Computed values

a Pourbaix diagram (r2SCAN, with tabulated energies of ions and oxides) predicts that BiMnTaO6 (P312) (pH: 0) has a largest driving force to decompose in water at pH 0 from 1.23 to 1.8 V of 0.11 eV per atom, a largest share of its atoms other than O and H that dissolve or leave as gas at pH 0 from 1.23 to 1.8 V of 33 % and a volume of the solids with oxygen that it turns into where it is least stable at pH 0 from 1.23 to 1.8 V, over its own of 0.7.